Calculated properties

## Ir₂NbSrTi in I-4m2
r2SCAN results
magnitude of the Ti quadrupole coupling constant: 31.5 MHz
highest nuclear quadrupole resonance frequency of titanium: 6.75 MHz
principal EFG component Vzz at the Nb site: 9.80 ×10²¹ V/m²
electric field gradient asymmetry η at the niobium nucleus: 0.00
magnitude of the Nb quadrupole coupling constant: 75.9 MHz
highest nuclear quadrupole resonance frequency of niobium: 12.6 MHz

## GeC in P63/mmc
evGW0@r2SCAN results
computed band gap Eg: 0.92 eV

## lithium peroxide in P4₂/mnm, +1.6% uniaxial strain along [100]
r2SCAN results
volume: 9.6 Å³ per atom
measured: unstrained LiO (P63/mmc): volume = 8.37 Å³/atom (diffraction)

## Cr₂NiV₃ in P4/mmm
r2SCAN results
interband contribution to ε2 at 3 eV: 29
interband contribution to ε2 at 5 eV: 9.6

## BInIr₂Rh in P4/mmm
r2SCAN results
shear modulus: 104 GPa
Young's modulus of elasticity: 274 GPa
Poisson's ratio σ: 0.31
crystallographic density Dx: 14.5 g/cm^3
hydrostatic bulk modulus: 241 GPa
AU: 0.67

## Al₃Cu₅Zn₃ in P3m1
r2SCAN results
crystallographic density Dx: 6.70 g/cm^3
formation energy with respect to competing phases: 17 meV/atom
cohesive energy: 3.32 eV atom⁻¹
D(EF): 0.21 per eV per atom

## CaIn2Ga2 in I4/mmm
r2SCAN results
interband contribution to ε2 at 3 eV: 22
interband contribution to ε2 at 5 eV: 4.2

## Fe2VSe3 in P21/m
r2SCAN+rVV10 results
net magnetization: 0.00 μB/atom

## ScIn5CN5 in P1, far pair
OFR2 results
remark: doubtful: the moment doesn't fit the electron count, so bands are partly filled on this k-mesh
computed electronic gap between occupied and empty levels: 0.000 eV

## TaN(10-10) (P-62m)/tetragonal TeO₂(110)
r2SCAN+rVV10 with HSE06 band edges results
remark: this method failed a lab check: a barrier's change between two metals on one substrate
Schottky barrier to the conduction band: 1.50 eV
Schottky barrier to the valence band: 2.63 eV

## FOP in P2₁
HSE06 results
computed band gap Eg: 5.20 eV

## FrTe₂V in C2/c
r2SCAN+rVV10 shifted to the HSE06 gap results
computed onset energy in excess of the band gap Eg: 0.17 eV
E_onset (direct absorption, α = 10/μm): 1.11 eV
direct contribution to the absorption coefficient at 589 nm: 11 per μm
theoretical maximum power conversion efficiency of a 0.5 μm thick solar cell from direct absorption: 17.8 %